First-principles data

| Compound | Space group | Case | Theory | Result | observed |
|---|---|---|---|---|---|
| KAuTe | Pmma | - | r²SCAN+rVV10 | mean atoms-in-molecules (AIM) charge on K 0.81 e; mean atoms-in-molecules (AIM) charge on Au -0.34 e; mean atoms-in-molecules (AIM) charge on Te -0.47 e | - |
| Ba2AcPaN4 | P2/m | - | r2SCAN | DOS at the Fermi level (SOC included) 0.07 per eV per atom | - |
| C14H8CuF4N4O4 | P-1 | - | r²SCAN+rVV10 shifted to the HSE06 gap | absorption threshold for vertical transitions at α = 1 μm⁻¹ 4.07 eV; theoretical onset–gap separation (E_onset − E_gap) 0.34 eV; absorption threshold for vertical transitions at α = 10 μm⁻¹ 5.17 eV; linear absorption coefficient (direct transitions, 589 nm) 0.00 per μm; ideal solar conversion efficiency of a 0.5 micron thick PV cell without phonon-assisted absorption 0.1 % | - |
| NbPt3 | P4/mmm | - | PBEsol | E_f -0.45 eV per atom | - |
| Sc2Zn3In3 | Pmmm | - | r2SCAN | N_3d(E_F) of Sc in states/(eV·Sc atom) 0.94; N_3d(E_F) of Zn in states/(eV·Zn atom) 0.010; N_5s(E_F) of In in states/(eV·In atom) 0.022; N_5p(E_F) of In in states/(eV·In atom) 0.27 | - |
| TiTaV2Ge2 | P4mm | - | HSE06 | theoretical band gap E_g 0.00 eV | - |
| La2Ni2GeSi | P-6m2 | - | r2SCAN | density of states at the Fermi energy 0.98 per eV per atom | - |
| KFeNpN3 | P-1 | - | r2SCAN | Np 5f orbital occupancy per atom 3.9; band center ε_5f − E_VBM of occupied Np states -1.22 eV; N 2p orbital occupancy per atom 3.9; band center ε_2p − E_VBM of occupied N states -3.33 eV | - |
| La3CoO6 | Cmc21 | 300 K | r²SCAN+U | cubic anharmonic force as a percentage of the harmonic force at classical thermal displacements 18; percentage share of four-phonon interactions in the scattering of heat-conducting phonons 6; wave-like tunneling share of κ_L in percent 13 | - |
| SiC (100) (F-43m)/hexagonal CdS (10-10) heterojunction | - | - | r²SCAN+rVV10 with HSE06 band edges | VBO (film − the substrate) 0.240 eV; CBO (film − the substrate) 0.273 eV | - |
| Cs2B2S7 | C2/c | - | r²SCAN+rVV10 | E_above_hull 10 meV atom⁻¹; cohesive energy E_c 4.05 eV per atom; crystallographic density D_x 2.94 g/cm3 | - |
| AlB2-type MgB2 | P6/mmm | - | rev-vdW-DF2 | bulk modulus 149 GPa | bulk modulus = 151 GPa (X-ray powder diffraction in diamond anvil cell) |
| Ni3SiH | Pm-3m | double counting: fixed, bands: r2scan, kelvin: 600 | r²SCAN+DMFT at 600 K with a fixed double counting | magnetic-ion contribution to the states at the poorer edge of the DMFT gap (0 if there is no gap or a wide band sets it) 0.00 % | - |
| SrLa2Ta2N6 | I4/mmm | 600 K | r2SCAN | lattice thermal conductivity along the a axis 3.5 W/(m K); phonon thermal conductivity along b 3.5 W/(m K); LTC along the c-axis 1.4 W/(m K) | - |
| α-Pb3V2O8 | - | - | r2SCAN | ν of the strongest IR band 783 1/cm; integrated molar absorption coefficient of the strongest IR band 2485 km/mol; sum of IR intensities 12499 km/mol; frequency of the highest polar LO mode 901 1/cm | - |
| PrNd4N5 | I4 | - | r2SCAN | electron mass m* in the basal (ab) plane 0.079 m₀; electron mass parallel to the c-axis 1.3 m₀ | - |
| Ag2HgGeTe2S2 | Fmm2 | - | HSE06 with spin–orbit coupling | undoped Seebeck coefficient at 300 K -432 μV K⁻¹; undoped Seebeck coefficient at 600 K -205 μV K⁻¹; undoped Seebeck coefficient at 900 K -140 μV K⁻¹ | - |
| TaMoZn4 | F-43m | - | r2SCAN | DOS at the Fermi level (SOC included) 0.40 per eV per atom | - |
| Ca5Ga6O14 | Cmc21 | Mn on Ga's site, site 8b at 0.14 0.15 0.74 | r²SCAN with HSE06 band edges | free-to-bound emission linewidth at 300 K (electron capture in charge state +1) 0.81 eV | - |
| SrRuCuGe2 | I-4m2 | - | r2SCAN | Ge 4p orbital occupancy per atom 3.2; centre of gravity of the occupied Ge 4p states with respect to the Fermi energy -3.19 eV | - |
| La2PdZn | P21/m | - | rev-vdW-DF2 | D(E) averaged from about 0.2 eV below to about 0.2 eV above E_F 0.918 states/eV per atom | - |
| CsNpSe2F | P21/m | - | r²SCAN+rVV10 | total magnetic moment per atom 0.00 μ_B/atom | - |
| NiAs-type CrTe | - | - | r2SCAN | min. optical phonon freq. at Γ (imag. as negative) 100.3 1/cm | - |
| Cs3La2US6 | C2/m | - | r²SCAN+rVV10 | U spin moment magnitude (with SOC) 2.41 μ_B | - |